DFT results

We ran r2SCAN on inverse spinel MgGa2O4 [Imma] and found that its E_f is -2.4 eV/atom.

When BaCaPd8B2 [P6/mmm] is calculated with r2SCAN, the mean atoms-in-molecules (AIM) charge on Ba is 1.26 e, the mean atoms-in-molecules (AIM) charge on Ca is 1.44 e, the mean atoms-in-molecules (AIM) charge on Pd is -0.38 e and the mean atoms-in-molecules (AIM) charge on B is 0.16 e.

When NiIrAs6 [C2/m] is calculated with HSE06, the calculated band gap including spin-orbit coupling is 0.00 eV.

When a Nb dopant on a Cr site in A15 Cr3Si (on 1 of 24 sublattice sites) is calculated with SOGGA, the electronic density of states near the Fermi level (within about 0.4 eV) is 0.680 states/eV per atom.

When BaPr2MnS5 [I4/mcm] is calculated with r2SCAN, the E_f is -2.1 eV/atom.

We ran N12 on the (11-20) LaAuAs surface [P63/mmc] (6.6 Å thin film) and found that its work function φ is 3.3 eV.

We ran r2SCAN+rVV10 shifted to the HSE06 gap on CsK2AgBr4 [Cmcm] and found that its refractive index along the a axis at 589 nm is 1.74, its refractive index nb at 589 nm is 1.73 and its refractive index nc at 589 nm is 1.72.

When CaTaO2N [I4/mcm] is calculated with r2SCAN, the hull distance is 42 meV atom⁻¹, the cohesion energy is 6.73 eV/atom, the mass density is 7.30 g/cm³ and the SOC-corrected formation energy is -2.627 eV/atom.

When SrSn4Te5 [Immm] is calculated with HSE06 with spin–orbit coupling, the intrinsic σ/τ along c at room temperature is 4.2e-05 ×10¹⁸ per Ω m s, the intrinsic σ/τ along c at 600 K is 0.014 ×10¹⁸ per Ω m s and the intrinsic σ/τ along c at 900 K is 0.14 ×10¹⁸ per Ω m s.

We ran HSE06 with spin–orbit coupling on holes in half-Heusler ScNiBi and found that its Seebeck coefficient at room temperature and a carrier concentration of 1e+18 cm⁻³ is 186 μV/K, its Seebeck coefficient at room temperature and a carrier concentration of 1e+19 cm⁻³ is 248 μV/K, its Seebeck coefficient at room temperature and a carrier concentration of 1e+20 cm⁻³ is 94 μV/K and its Seebeck coefficient at room temperature and a carrier concentration of 1e+21 cm⁻³ is 23 μV/K.

We ran revPBE+D3 on orthorhombic Ni4B3 and found that its V/N is 8 A^3/atom. Measurements on it find a volume of 8.36 Å³/atom (diffraction).

When KLiTa2O6 [Pmm2] is calculated with PET-MAD-S 1.6 (machine-learned potential), the frequency of the lowest Γ-point optical mode (negative values denote imaginary frequencies) is 75.05 cm-1.

When K2AgNpO6 [I4/mmm] is calculated with r2SCAN shifted to the HSE06 gap, the RI at 589 nm (polarization ⊥ c) is 3.88 and the refractive index nc at 589 nm is 2.14.

We ran r2SCAN+rVV10 on C17H9Cl2NO3Pb [P-1] and found that its hull distance is 242 meV atom⁻¹, its cohesion energy is 5.43 eV/atom, its mass density is 2.48 g/cm³ and its SOC-corrected formation energy is -0.233 eV/atom.

When Fe3As [P63/mmc] is calculated with r2SCAN, the maximum local magnetic moment is 2.78 Bohr magnetons, the saturation magnetisation μ_0M_s is 1.89 T, the Fermi-level spin polarization magnitude is 36 % and the E(lowest non-FM order) − E(FM) is 58 meV per magnetic atom.

We ran r2SCAN on Ta5VC6 [C2/m] and found that its K0 is 316 GPa.

When Ca8AuP5 [I-4] is calculated with r2SCAN, the band gap pressure coefficient is -6.5 meV/GPa, the calculated band gap volume deformation potential is 0.32 eV, the calculated volume deformation potential of the minimum direct band gap is 0.09 eV and the bulk modulus (K) is 49.2 GPa.

We ran r2SCAN+rVV10 on Ca2ZnSb2 [Cmc21] and found that its electron effective mass mn* (density of states) is 0.45 mₑ, its effective density of states in the conduction band at room temperature is 7.5e+18 cm⁻³, its splitting between the lowest and second-lowest conduction bands is 1.17 eV, its valence-band hole effective mass is 0.37 mₑ, its density-of-states mass md* for holes is 0.60 mₑ and its 300 K effective density of valence-band states NV is 1.2e+19 cm⁻³.

We ran MEAM (force field) on L12 TiCo3 [Pm-3m] (+1.5% biaxial strain in the (001) plane) (remark: without LO-TO splitting) and found that its ω_max(Γ) is 274 cm-1.

We ran r2SCAN+rVV10 on Na2Se2 [P63/mmc] and found that its mean atoms-in-molecules (AIM) charge on Na is 0.85 e and its mean atoms-in-molecules (AIM) charge on Se is -0.85 e.

When BaAgAuZn [R3m] is calculated with r2SCAN, the shear modulus μ is 20.0 GPa, the Young's modulus is 52.8 GPa, the negative ratio of transverse to axial strain is 0.32, the mass density is 8.16 g/cm³, the bulk modulus (K) is 48.4 GPa and the AU is 0.39.

We ran r2SCAN on Sr2CaAlO4F [Fmmm] and found that its u_rms(F) along a at 298 K is 0.078 Å, its √⟨u_b²⟩ of F at 298 K is 0.101 Å and its root-mean-square displacement of fluorine along the c axis at 298 K is 0.130 Å.

When infinite-layer CaCuO2 is calculated with GW (G0W0@HSE06), the Z(VBM) is 0.77 and the quasiparticle residue at the bottom of the conduction band is 0.83.

When Sc4Ru5Al [P4/mmm] is calculated with r2SCAN, the interband part of Im ε(ω) at a photon energy of 0.5 eV is 68, the interband part of Im ε(ω) at a photon energy of 0.75 eV is 28, the interband part of Im ε(ω) at a photon energy of 1 eV is 12, the interband part of Im ε(ω) at a photon energy of 1.25 eV is 6.8, the interband part of Im ε(ω) at a photon energy of 1.5 eV is 7.0 and the interband part of Im ε(ω) at a photon energy of 2 eV is 7.6.

We ran r2SCAN on the (010) orthorhombic SrHfO3 surface [Pnma] (SrO termination above O and, on the other side, O termination above Hf) and found that its average surface energy of the two slab faces is 1.32 J m-2, its height of occupied surface states above the valence-band maximum (VBM) is 0.97 eV and its directionally averaged mean tensile surface stress f is 1.1 N/m.

When La2Pd6AsP [Pmmn] is calculated with r2SCAN, the volume-normalized absorption cross section of a small nanosphere in water (400–700 nm) is 19 μm²/μm³ and the volume-normalized absorption cross section of a small nanosphere in water (700–1350 nm) is 6.7 μm²/μm³.

We ran r2SCAN+rVV10 on a-As0.41Ge0.28Te0.24Se0.07 (remark: a learned potential made the glass; its conductivities tend to be high) and found that its Cahill-Watson-Pohl minimum thermal conductivity at room temperature is 0.34 W m⁻¹ K⁻¹, its high-temperature k_min from the Cahill model is 0.35 W m⁻¹ K⁻¹, its P-wave velocity VP is 2.71 km/s and its transverse sound velocity is 1.52 km/s.

When Sr2Cu4Ga3Al [P-4m2] is calculated with r2SCAN, the absolute value of the nuclear quadrupole coupling constant of aluminum is 4.87 MHz and the highest pure quadrupole resonance frequency of aluminum is 1.46 MHz.

We ran r2SCAN with HSE06 band edges on Fe on Hf's site in beta-HfMo2O8 [C2/c] and found that its PL band width W(300 K) for electron capture by the 0 state is 0.64 eV.

We ran r2SCAN on Ti3ZnGa2 [P4/mmm] and found that its magnetic moment per atom is 0.0 μB/atom.

We ran r2SCAN on Co7Pt [Fm-3m] and found that its E_f is 0.0 eV/atom.

We ran r2SCAN on YbMgCd2 [Fm-3m] and found that its minimum magnesium–cadmium bond distance d_min is 3.11 Å and its minimum ytterbium–cadmium bond distance d_min is 3.11 Å.